According to SevenNet-l3i5 (machine-learned potential), CaPt<sub>3</sub>Si<sub>2</sub> [P6/mmm] (same cell size and shape as CaNi<sub>3</sub>Si<sub>2</sub>) has a Hill shear modulus of 108.6 GPa, an aggregate Young's modulus Y (VRH) of 294.9 GPa, a stiffness matrix element C11 of 516.4 GPa, a stiffness matrix element C12 of 279.8 GPa, a stiffness matrix element C13 of 259.4 GPa and a stiffness matrix element C33 of 474.5 GPa.
At the r²SCAN level, HfZr<sub>3</sub>N (100) [Pmn2<sub>1</sub>] (HfZrN termination above 2 Zr) shows an electron work function of 3.1 eV.
At the DD-r2SCANH level, C<sub>5</sub>H<sub>5</sub>FBrN [P2<sub>1</sub>/m] (at 3 GPa) shows a calculated band gap of 4.8 eV.
At the r²SCAN level, Ti<sub>2</sub>MnPt<sub>2</sub>CuGa<sub>2</sub> [P-4m2] shows an unsigned on-site spin magnetic moment (Mn, w/ SOC) of 3.53 Bohr magnetons.
At the HISS level, Cu<sub>2</sub>AsTe [P-6m2] shows a calculated band gap of 0.0 eV.
At the r²SCAN level, Sr2Ni8P [Amm2] shows a product of resistivity and electron mean free path along the least favourable axis of 32.0 ×10⁻¹⁶ Ω m² and a spin polarisation of the current of 19 %.
Measurements on unstrained SiC (4H, P63mc) find a thermal conductivity of 345 W/(m K) (single crystal, along c, 300 K, semi-insulating). Measurements on unstrained SiC (6H, P63mc) find a thermal conductivity of 5 W/(cm K), or 500 W/(m K) (300 K). Measurements on unstrained SiC (hexagonal α, P63mc) find a thermal conductivity of 490 W/(m K) (single crystal, in the basal plane, 298 K). At the r²SCAN level, 2H-silicon carbide [P6<sub>3</sub>mc] (uniaxially strained by +0.8% along [1-100]) shows a minimum optical phonon frequency ω<sub>min</sub> at the Γ point (imaginary modes negative) of 270.7 cm^-1, a mean phonon thermal conductivity κ<sub>ph</sub> at a temperature of 300 K of 443.7 W m⁻¹ K⁻¹, a basal-plane (⊥ c) lattice thermal conductivity at T = 300 K of 466.0 W m⁻¹ K⁻¹, a c-axis phonon thermal conductivity κ<sub>ph</sub> at T = 300 K of 399.1 W m⁻¹ K⁻¹ and a mean κ<sub>lat</sub> of the monoisotopic crystal at T = 300 K of 499.0 W m⁻¹ K⁻¹.
At the GGA-PBEsol level, LuSb2O4Cl [P4/mmm] shows a V/N of 15 A^3/atom.
At the HSE level, Al<sub>2</sub>SiS [I-42d] (+2% strain along the [100] axis, no transverse cell relaxation) shows a calculated band gap of 1.8 eV.
According to HSE06+BSE, SrMgNH [R3m] has a binding energy E<sub>bind</sub> of the lowest momentum-direct exciton of 0.336 eV and a real part of the complex refractive index at 589 nm with excitonic effects of 2.740.
According to r²SCAN, WNi4Ru [Cmmm] has a σ<sub>abs</sub>/V for a small spherical nanoparticle in water at λ = 400–700 nm of 9.0 μm²/μm³ and a σ<sub>abs</sub>/V for a small spherical nanoparticle in water at λ = 700–1350 nm of 2.6 μm²/μm³.
At the r²SCAN level, La<sub>3</sub>NiGe<sub>3</sub> [C2/m] shows a B<sub>0</sub> of 68 GPa.
According to r2SCAN+rVV10, a monoclinic SrAl<sub>4</sub>O<sub>7</sub> (001)/cubic BaS (100) junction has a closest atomic contact across the interface of 2.35 angstrom.
At the DD-RSH-CAM level, a neutral V<sub>S</sub> center (next to 2 Cd and 3 Pb) in Pb<sub>3</sub>CdS<sub>4</sub> [Imm2] (24-atom simulation cell) shows a calculated largest energy gap near the Fermi level of 1.021 eV and a calculated highest occupied to lowest unoccupied eigenvalue gap of 1.021 eV.
At the r2SCAN+rVV10 level, ordered Sr<sub>0.5</sub>Ca<sub>0.5</sub>SnP [P4mm] shows a V<sub>zz</sub> at the Sr nucleus of 8.73 ×10²¹ V/m², a Sr-site field-gradient asymmetry parameter of 0.00, an absolute value of the nuclear quadrupole coupling constant of strontium of 64.4 MHz, a highest zero-field quadrupole resonance frequency of the Sr nuclei of 10.7 MHz, a V<sub>zz</sub> at the Ca nucleus of 2.99 ×10²¹ V/m² and a Ca-site field-gradient asymmetry parameter of 0.00.
According to r2SCAN + spin-orbit coupling, electrons in SrAl2H2 [P-3m1] (remark: The undoped crystal's own electrons and holes change the coefficient by 10 μV/K or more up to 10²⁰ per cm³ at 300 K, up to 10²⁰ at 600 K and up to 10²¹ at 900 K, and the second set's often at heavier doping and lower temperature too. Those values hang on the overlap, and on giving electrons and holes the same relaxation time. r2SCAN can close a real gap. HSE06 gives these bands no gap) has a Seebeck coefficient S at T = 600 K and doping concentration 1e+18 cm⁻³ of -28 μV/K, a Seebeck coefficient S at T = 600 K and doping concentration 1e+19 cm⁻³ of -29 μV/K, a Seebeck coefficient S at T = 600 K and doping concentration 1e+20 cm⁻³ of -34 μV/K and a Seebeck coefficient S at T = 600 K and doping concentration 1e+21 cm⁻³ of -40 μV/K.
According to r²SCAN, Ba<sub>5</sub>Ta<sub>2</sub>O<sub>9</sub>(O<sub>2</sub>) [C2/c] has a band gap pressure coefficient of 2.5 meV/GPa, a calculated change in band gap per unit volumetric strain of -0.20 eV, a calculated hydrostatic deformation potential of the lowest direct gap (dE/d ln V) of -0.31 eV and a bulk modulus B of 80.9 GPa.
At the r²SCAN level, Ba<sub>2</sub>Ag<sub>3</sub>Ga<sub>4</sub>Sn [P-4m2] shows an ε′(633 nm) of -6.1 and an imaginary dielectric function ε<sub>2</sub>(633 nm) of 18.
At the HSE06 + spin-orbit coupling level, holes in CoAs2 [P21/c] shows a Seebeck coefficient S at T = 300 K and doping concentration 1e+18 cm⁻³ of 446 μV/K, a Seebeck coefficient S at T = 300 K and doping concentration 1e+19 cm⁻³ of 263 μV/K, a Seebeck coefficient S at T = 300 K and doping concentration 1e+20 cm⁻³ of 112 μV/K and a Seebeck coefficient S at T = 300 K and doping concentration 1e+21 cm⁻³ of 46 μV/K.
When Y2SiO5 (C2/c) is measured, the optical gap is 6.69 eV (8 K). According to GGA-PBEsol, X2 phase yttrium orthosilicate has a calculated band gap of 4.8 eV.
According to r²SCAN, TiSi2-type titanium digermanide has a formation energy of -0.4 eV/atom.
At the r2SCAN+rVV10 shifted to the HSE06 gap level, Na<sub>2</sub>SrCeCl<sub>8</sub> [P2/m] shows a zero-frequency electronic refractive index of 1.75, an electronic dielectric constant of 3.05, a RI at 589 nm of 1.85, a long-wavelength refractive-index anisotropy of 0.045, a 589 nm birefringence of 0.046 and a direct absorption onset at α = 1 μm⁻¹ of 2.30 eV.
According to r2SCAN+rVV10, Si<sub>2</sub>Te<sub>2</sub>I [P-1] has a m<sub>h</sub> at 19° to [100] of 0.29 mₑ, a hole effective mass at 10° from the b axis of 0.88 mₑ and a hole effective mass at 11° from the normal to the ab plane of 2.1 mₑ.
At the GGA-PBEsol level, VCuCd<sub>2</sub> [P4/mmm] shows a N(E) within ~0.4 eV of E<sub>F</sub> of 0.718 states/eV per atom and a maximum spin magnetic moment on a single atom of 2.317 Bohr magnetons.
According to PET-MAD-S 1.6 (machine-learned potential), K<sub>4</sub>TlF<sub>5</sub> [I4] has a Hill shear modulus of 17.51 GPa, an aggregate Young's modulus Y (VRH) of 44.85 GPa, a stiffness matrix element C11 of 65.70 GPa, a stiffness matrix element C12 of 19.45 GPa, a stiffness matrix element C13 of 17.43 GPa and a stiffness matrix element C33 of 67.11 GPa.
According to r²SCAN, Na<sub>2</sub>Rh<sub>3</sub>O<sub>6</sub> [C2/m] has a 4d-projected electron count per Rh site in the occupied bands of 7.2, an occupied Rh 4d band centre relative to E<sub>F</sub> of -2.62 eV, a 2p-projected electron count per O site in the occupied bands of 4.9 and an occupied O 2p band centre relative to E<sub>F</sub> of -4.28 eV.
According to r2SCAN+rVV10, tin sesquioxide [P2<sub>1</sub>/c] (temperature: 300) has a lattice thermal conductivity along the most conductive direction at 300 K (dispersion-corrected r2SCAN) of 13.7 W m⁻¹ K⁻¹, a directionally averaged lattice thermal conductivity κ<sub>l</sub> at 300 K for a monoisotopic composition (Peierls–Boltzmann equation, r2SCAN) of 9.24 W m⁻¹ K⁻¹, a fractional four-phonon contribution to the inverse lifetime of heat-carrying phonons at 300 K from Boltzmann transport theory at the r2SCAN level of 3.0 %, a phonon mean free path at 50% cumulative lattice thermal conductivity at 300 K (BTE, r2SCAN) of 100.5 nm, a r2SCAN phonon thermal conductivity in the a direction at 300 K from Boltzmann transport theory of 3.48 W m⁻¹ K⁻¹ and a lattice contribution to the thermal conductivity along b at 300 K (Boltzmann transport, r2SCAN meta-GGA) of 10.34 W m⁻¹ K⁻¹.
According to HSE, ordered Ba<sub>1.5</sub>Sr<sub>0.5</sub>MgP<sub>2</sub> [Cm] (remark: doubtful: it includes the strain energy of another functional's geometry) has a Ba<sub>2</sub>MgP<sub>2</sub>–Sr<sub>2</sub>MgP<sub>2</sub> mixing energy (Cmc21 endmembers as reference) of -7.458 meV atom⁻¹.
At the r2SCAN+rVV10 level, Rb<sub>4</sub>Ac<sub>3</sub>PuS<sub>8</sub> [R-3m] shows an average Bader charge of Rb of 0.80 e, an average Bader charge of Ac of 2.06 e, an average Bader charge of Pu of 1.86 e and an average Bader charge of S of -1.40 e.
When CeO2 (Fm-3m) is measured, the bulk modulus is 202 GPa (cubic fluorite, high-pressure powder XRD). According to r2SCAN+D3, cubic ceria has a B<sub>0</sub> of 195 GPa.
According to r²SCAN, Hf<sub>4</sub>AlC<sub>3</sub> [P6<sub>3</sub>/mmc] has a N(E<sub>F</sub>) including spin-orbit coupling of 0.16 per eV per atom and a cohesive energy per atom with spin-orbit coupling (SOC) of 7.26 eV/atom.
According to r²SCAN, Y2NiRu [P4/mmm] has a B<sub>0</sub> of 100 GPa.